Calculated properties

## tetragonal RhMnZr₂ (space group P4/mmm)
HSE06 results
average volume per atom: 16.7 Å³ per atom

## orthorhombic ReCe₂C₂ (space group Pnma)
r²SCAN results
shear modulus μ: 60.8 GPa
E: 154 GPa
lateral contraction ratio ν: 0.26
density: 9.37 g/cm³
bulk modulus: 108 GPa
elastic anisotropy (universal index): 0.30

## tetragonal SnAlAu₂La (space group P4/nmm)
r²SCAN results
density: 10 g/cm³

## tetragonal Ir₂Rh (space group I4/mmm)
r²SCAN results
B_0: 345 GPa

## ilmenite-type calcium stannate, carriers: electrons
PBEsol, with the gap widened to HSE06's results
high-frequency dielectric constant with the band gap corrected to the HSE06 value: 3.5
static relative permittivity ε_r with the bandgap opened to match HSE06: 10.9

## CaMgCd4 (space group C2/m)
r²SCAN results
V_zz(Ca): -0.78 ×10²¹ V/m²
Ca-site field-gradient asymmetry parameter: 0.03
Ca quadrupolar coupling constant C_Q (absolute value): 0.766 MHz
frequency of the uppermost Ca NQR line: 0.164 MHz
V_zz(Mg): -0.44 ×10²¹ V/m²
Mg-site field-gradient asymmetry parameter: 0.03

## Na2MoF6 (space group P42/mnm)
HSE06 results
maximum absolute local magnetic moment on Mo (atomic-sphere integration): 1.10 Bohr magnetons

## cubic RhIn₇GeO₈ (space group F4̄3m)
r2SCAN + SOC results
remark: The undoped crystal's own electrons and holes change the coefficient by 10 μV/K or more up to 10¹⁹ per cm³ at 900 K, and the second set's often at heavier doping and lower temperature too. Those values hang on the gap, and on giving electrons and holes the same relaxation time. r2SCAN usually makes a gap too narrow. HSE06 gives these bands a gap of 1.66 eV; The holes are so heavy that they may hop rather than move in bands, which the calculation assumes
undoped electrical conductivity over relaxation time at 900 K: 0.029 ×10¹⁸ per Ω m s

## orthorhombic NiTaS₅ (space group Cmcm), T = 300 K
r2SCAN+rVV10 results
frequency below which phonons contribute 50% of κ_L in 100 nm grains: 82 cm-1
frequency below which phonons contribute 90% of κ_L in 100 nm grains: 189 cm-1

## orthorhombic CrPSiO (space group Pmc2₁), AFM ↑↑↓↓
PBEsol results
remark: doubtful
relative energy (ferromagnetic start = 0): -91.09 meV per Cr atom

## orthorhombic WV₁₄Ti (space group Cmmm)
r²SCAN results
DOS at the Fermi level (SOC included): 1.39 per eV per atom
E_coh (SOC): 4.81 eV atom⁻¹

## SrSi2 (space group P4332)
r²SCAN results
mean Bader basin volume V_Bader of Sr: 19.7 Å3
mean Bader basin volume V_Bader of Si: 25.2 Å3

## quartz-type boron phosphate (space group P3₁21), T = 300 K
r²SCAN results
intragrain lattice thermal conductivity along a for a grain size of 100 nm: 7.2 W/(m K)
lattice contribution to the thermal conductivity along b within one grain of size 100 nm: 7.2 W/(m K)
phonon thermal conductivity in the c direction inside one 100 nm grain: 14 W/(m K)

## (010) orthorhombic AlIn₂NP₂ surface (space group Imm2), thickness t = 7.9 Å
PBEsol results
remark: doubtful: the gap is so narrow that the bands may be crossed or inverted
calculated energy gap: 0.13 eV

## monoclinic Ni₅Zr (space group C2/m)
r²SCAN results
enthalpy of formation: -0.21 eV atom⁻¹
experimental value: Ni5Zr (F-43m): formation enthalpy -210 kJ/mol

## monoclinic germanium antimonide (space group C2/m), T = 600 K
r2SCAN+rVV10 results
median phonon mean free path for heat conduction: 32 nm
median group velocity of heat-carrying phonons: 1.7 km/s
median relaxation time τ of the heat carriers: 18 ps

## cubic indium nitride (space group F4̄3m), -4.5% (110) biaxial strain
r²SCAN results
average volume per atom: 14.8 Å³ per atom
experimental value: unstrained InN (P63mc): volume 15.39 Å³/atom (diffraction)

## CoRu3 (space group P-6m2), dilute Cu solute
r²SCAN results
remark: it replaces Co
dissolution enthalpy under solute-saturated conditions: 0.23 eV
relaxation volume ΔV_rel: 1.7 Å³ per solute atom

## MgSb4Te7 (space group P-3m1)
r2SCAN+rVV10 results
shear modulus μ: 19.9 GPa
E: 49.7 GPa
lateral contraction ratio ν: 0.25
density: 6.11 g/cm³
bulk modulus: 30.5 GPa
elastic anisotropy (universal index): 1.1

## orthorhombic ZnNiCa (space group Pnma)
r²SCAN results
unscreened Drude plasma frequency ħω_p: 4.25 eV
lowest unscreened intraband plasma energy over electric-field directions: 3.72 eV
position of the lowest plasmon resonance: 11.64 eV
negative of the ratio of the real to the imaginary part of the permittivity at 633 nm: 0.56
α_s (opaque sample): 36 %
daylight transmission at 10 nm thickness: 28 %

## orthorhombic Cr₂BaO₄ (space group Pmmn)
r²SCAN results
density: 5.40 g/cm³
signed distance to the hull of all other phases (positive above): -60 meV atom⁻¹
cohesion energy: 5.54 eV atom⁻¹
experimental value: Cr2BaO4 (orthorhombic): density 4.9 g/cm³

## tetragonal Al₃CuAs₂Se₂ (space group P4̄m2)
r²SCAN results
B_0: 74 GPa

## monoclinic CrPtLi₄O₆ (space group C2)
r²SCAN results
m_h at 2° to [100]: 2.7 m_e
effective hole mass parallel to b: 4.1 m_e
m_h* (2° from c*): 6.7 m_e

## tetragonal Al₃Ru (space group P4₂/mnm), temperature: 300
Boltzmann equation in the hybrid HSE06 results
orientation-averaged phonon thermal conductivity at 300 K calculated with the HSE06 hybrid functional: 8.9 W/(m K)
smallest eigenvalue of κ_lat (HSE06, phonon BTE, T = 300 K): 7.51 W/(m K)
max-to-min anisotropy ratio of the phonon thermal conductivity at 300 K from HSE06 BTE calculations: 1.29
avg. phonon linewidth/frequency (300 K, BTE, HSE06): 1.19 %
off-diagonal fraction κ_OD/κ_L at 300 K from phonon Boltzmann transport at the HSE06 level: 3.10 %

## pyrochlore indium disilicate
r²SCAN results
electron Fröhlich parameter α_e: 1.61
conduction-band polaron binding energy: 119 meV
polaron-renormalized electron effective mass: 0.42 m_e
Fröhlich coupling constant α for holes: 5.07
polaronic binding energy of a hole: 398 meV
effective longitudinal optical phonon frequency: 73 meV

## orthorhombic CoAsTe (space group Pmn2₁)
r²SCAN results
imaginary dielectric function ε_2 (interband only) at 3 eV: 23
imaginary dielectric function ε_2 (interband only) at 5 eV: 9.8

## rhombohedral Zn₂Au₄CuCa (space group R3̄m)
r²SCAN results
remark: metallic, and in good metals electrons carry most of the heat
Pugh's ductility index (B/G): 3.60
longitudinal sound velocity: 3.10 km/s
transverse speed of sound: 1.40 km/s
average sound velocity: 1.58 km/s
θ_Debye: 179 K
amorphous limit of the lattice thermal conductivity: 0.48 W/(m K)

## rhombohedral Zn₅Se₄S (space group R3m)
r²SCAN results
phonon contribution to the Helmholtz free energy (T = 50 K): 30 meV atom⁻¹
phonon contribution to the Helmholtz free energy (T = 100 K): 26 meV atom⁻¹
phonon contribution to the Helmholtz free energy (T = 200 K): 6 meV atom⁻¹
phonon contribution to the Helmholtz free energy (T = 298 K): -25 meV atom⁻¹
phonon contribution to the Helmholtz free energy (T = 600 K): -163 meV atom⁻¹
phonon contribution to the Helmholtz free energy (T = 1000 K): -405 meV atom⁻¹

## YPd2As2 (space group P-3m1), on the lattice of YCu2As2
LAK results
electronic density of states near the Fermi level (within about 0.2 eV): 0.551 states/eV per atom

## wurtz-stannite MgCu₂SiS₄
r2SCANh results
high-frequency dielectric constant: 5.57
frequency of the lowest Γ-point optical mode: 62 cm-1
ω_max(Γ) with LO–TO splitting: 560 cm-1

## monoclinic MnYBO₅ (space group C2/c)
r2SCAN+U results
net spin moment: 0.00 μ_B/atom

## C18H8N4Se2Te2 (space group P-1)
r2SCAN+rVV10 results
α_s (opaque sample): 78 %
daylight transmission at 10 nm thickness: 87 %
hyperbolic bandwidth: 0.73 eV
absorptive part ε_2 of the interband dielectric function averaged from 800 to 2500 nm: 2.2